With r²SCAN+rVV10, we obtain for C18H28F6O6Zn (P-1) an electron density of states mass of 11 m_e, an effective density of conduction states at 300 K of 9.7e+20 per cm³, a distance to the next conduction band of 0.00 eV, a hole mass of 20 m_e, a hole density of states mass of 14 m_e and an effective density of valence states at 300 K of 1.2e+21 per cm³.
With GGA-PBEsol, we obtain for SrHe2TiF6 (Fm-3m) (on the lattice of CaHe2TiF6) a calculated band gap of 5.20 eV.
With r²SCAN, we obtain for the 237Np Mössbauer spectrum of Mg2PaNpO8 (Cmmm) an isomer shift against NpAl2 (Np) of -80 mm/s.
With r²SCAN+rVV10, we obtain for RbTiPo₂ (C2/c, no. 15) a hole mass (along c) of 2.4 m_e.
Calculations on Rb₂LiLaH₆ (Fm-3m, no. 225) with an estimate of Ce³⁺'s light (r²SCAN+U ΔSCF and a learned potential's force constants, scaled to measurement) yield an estimated energy of Ce³⁺'s 5d-4f emission of 1.87 eV.
Calculations on mobile electrons in germanium disulfide (I-42d, no. 122) with HSE06 with spin–orbit coupling yield a Seebeck coefficient at 600 K (doping 1e+18 per cm³) of -680 μV/K, a Seebeck coefficient at 600 K (doping 1e+19 per cm³) of -482 μV/K, a Seebeck coefficient at 600 K (doping 1e+20 per cm³) of -288 μV/K and a Seebeck coefficient at 600 K (doping 1e+21 per cm³) of -134 μV/K.
With r²SCAN, we obtain for Ca₂PdPt₃Sb₄ (P-4m2, no. 115) an interband ε2 (3 eV) of 9.7 and an interband ε2 (5 eV) of 7.7.
Calculations on CaNp₂Cl₈ (C2/m, no. 12) with r²SCAN+rVV10 yield an electron mass within layers of 29 m_e, an electron density of states mass of 20 m_e, an effective density of conduction states at 300 K of 2.2e+21 per cm³, a distance to the next conduction band of its spin of 0.00 eV, a hole mass of 10 m_e and a hole mass within layers of 7.0 m_e.